1. Br₆SrTe (space group #12): r2SCAN+rVV10 distance to the convex hull 80 meV per atom, energy of cohesion 2.75 eV atom⁻¹, D_calc 4.15 g/cm3, spin-orbit-corrected formation energy per atom -1.073 eV atom⁻¹
2. cesium erbium bromide Cs₃Er₂Br₉ (space group #167), at 300 K: r2SCAN+rVV10 cubic-to-harmonic force ratio in percent at classical thermal displacements 24, percentage share of four-phonon interactions in the scattering of heat-conducting phonons 19, percentage of κ_lat carried by phonon coherences 34
3. cesium cobalt selenide Cs₇Co₄Se₈ (space group #15): r2SCAN+rVV10 splitting between the top valence band and the next same-spin band 0.14 eV
4. defect chalcopyrite Al₂HgTe₄, at 300 K: r2SCAN+rVV10 phonon frequency below which 50% of the heat is carried 21 cm^-1, phonon frequency below which 90% of the heat is carried 65 cm^-1
5. Bi₂S₃Sn₂Te₂ (space group #164): r2SCAN+rVV10 principal EFG component Vzz at the Bi site -0.26 ×10²¹ V/m², quadrupole asymmetry parameter for bismuth 0.00, Bi quadrupolar coupling magnitude 2.63 MHz, position of the highest-frequency peak in the bismuth NQR spectrum 0.438 MHz, principal EFG component Vzz at the Sn site 0.46 ×10²¹ V/m², quadrupole asymmetry parameter for tin 0.00
6. scandium titanium oxide Sc₂TiO₅ (space group #63), +2.4% biaxial strain in the (001) plane: DFT-HSE06 calculated energy gap 4.79 eV
7. intermetallic La₈Co₃Ru (space group #8): DFT-r2SCAN C44 15.3 GPa, C55 14.1 GPa, C66 14.2 GPa, C15 -1.0 GPa, C25 0.6 GPa, C35 1.4 GPa
8. LaN₂O₂SiY (space group #156): DFT-r2SCAN harmonic average of the effective mass of holes over crystal directions 1.749 m_e
9. magnesium manganese tantalum oxide Mg₂MnTaO₆ (space group #1): r2SCAN+U and HSE06 (remark: signs depend on the cell's orientation) piezoelectric strain constant d11 0.4 pC/N, piezoelectric strain constant d12 0.0 pC/N, piezoelectric strain constant d13 -1.1 pC/N, piezoelectric strain constant d14 3.5 pC/N, piezoelectric strain constant d15 -1.5 pC/N, piezoelectric strain constant d16 -1.8 pC/N
10. Ge2Si3Se5 (space group P-1): DFT-r2SCAN heat of formation -0.35 eV atom⁻¹
11. ferroelectric orthorhombic HfO₂, at 300 K: DFT-r2SCAN cubic-to-harmonic force ratio in percent at classical thermal displacements 12, percentage share of four-phonon interactions in the scattering of heat-conducting phonons 3, percentage of κ_lat carried by phonon coherences 3
12. Li2MnGeBr6 (space group R3): r2SCAN+U+rVV10 Ge quadrupolar coupling magnitude 1.24 MHz, position of the highest-frequency peak in the germanium NQR spectrum 0.206 MHz
13. intermetallic Cs₃Ag₂AuBi₂ (space group #12): HSEsol calculated energy gap 1.52 eV
14. ordered GaTe₀.₂₅Se₀.₇₅ (space group #186): DFT-HSE06 calculated energy gap 1.44 eV
15. AgMnIrCl6 (space group P-31c): r2SCAN+U shifted to the HSE06 gap refractive index n (λ → ∞) 2.04, electronic part of the relative permittivity (εel) 4.17, refractive index at 589 nm 2.12, birefringence Δn at long wavelengths 0.019, birefringence at a wavelength of 589 nm 0.018, Abbe's number 17
16. intermetallic CaZnGa (space group #12): DFT-r2SCAN C46 11.0 GPa
17. yttrium gold sulfide Y₄AuS₃ (space group #65): DFT-r2SCAN L* value 72, CIELAB a* (+ red, − green) 1, b* (CIELAB color) 8, chroma (C*ab) 8
18. YCuOSe (space group P4/nmm), V on Cu's site: r2SCAN with HSE06 band edges charge-state transition level (−1/−2) referenced to the VBM 2.36 eV
19. strontium ruthenium oxide SrRu₂O₆ (space group #162), at 300 K: DFT-r2SCAN phonon frequency below which 50% of the heat is carried 74 cm^-1, phonon frequency below which 90% of the heat is carried 216 cm^-1
20. Ge₂NpO₈Rb₃ (space group #12), 237Np Mössbauer effect: DFT-r2SCAN isomer shift at Np nuclei (NpAl₂ standard) -36 mm/s
21. cubic SnTe(100) on orthorhombic Ba₂PdF₆(100): r2SCAN+rVV10 work of separation 0.79 J/m2, shortest interfacial contact distance 2.21 Å, interface dipole -0.62 eV
22. intermetallic Sc₄Ag₄Al₃In (space group #44): DFT-HSE06 atomic volume 19.5 Å^3/atom
23. iron copper germanide Fe₂Cu₃Ge (space group #194): MS2 density of states within about 0.4 eV of the Fermi energy 0.538 states/eV per atom, electron spin polarization in an energy window around EF -39.53 %, maximum site-projected spin moment 2.818 μB
24. barium copper ruthenium fluoride BaCuRuF₇ (space group #9): DFT-r2SCAN principal EFG component Vzz at the Ba site -7.25 ×10²¹ V/m², quadrupole asymmetry parameter for barium 0.28, Ba quadrupolar coupling magnitude 41.4 MHz, position of the highest-frequency peak in the barium NQR spectrum 20.9 MHz, principal EFG component Vzz at the Cu site 20.1 ×10²¹ V/m², quadrupole asymmetry parameter for copper 0.94
25. rubidium lead cobalt chloride RbPbCoCl₅ (space group #15): r2SCAN+U+rVV10 mean Co spin magnetic moment including the spin polarization it induces 3 μB
26. Fm-3m CoSi2(110) on P4/mmm FePt(100): r2SCAN+rVV10 work of separation 4.32 J/m2, shortest interfacial contact distance 2.40 Å, contact potential difference 0.228 eV
27. rock-salt CaTe: r2SCAN+rVV10 atomic volume 32.0 Å^3/atom [measured: volume 31.93 Å³/atom (diffraction)]
28. AlB2-type B₂Hf, -3% uniaxial strain along [11-20]: TPSS atomic volume 9.6 Å^3/atom [measured: unstrained B2Hf (P6/mmm): volume 9.90 Å³/atom (diffraction)]
29. cesium aluminum hydride Cs₃AlH₆ (space group #225): DFT-r2SCAN atomic volume 19.5 Å^3/atom
30. potassium gold selenide KAuSe₂ (space group #127), electrons as charge carriers: HSE06 + SOC absolute Seebeck coefficient S(T = 600 K) at doping level N = 1e+18 cm⁻³ -738 μV K⁻¹, absolute Seebeck coefficient S(T = 600 K) at doping level N = 1e+19 cm⁻³ -540 μV K⁻¹, absolute Seebeck coefficient S(T = 600 K) at doping level N = 1e+20 cm⁻³ -344 μV K⁻¹, absolute Seebeck coefficient S(T = 600 K) at doping level N = 1e+21 cm⁻³ -158 μV K⁻¹
31. CaRh2GaSn (space group P4/nmm): DFT-r2SCAN ρ × λ (worst axis) 29.3 ×10⁻¹⁶ Ω m²
32. gadolinium yttrium iron oxide GdY₃Fe₄O₁₂ (space group #6): r2SCAN+U heat of formation -2.86 eV atom⁻¹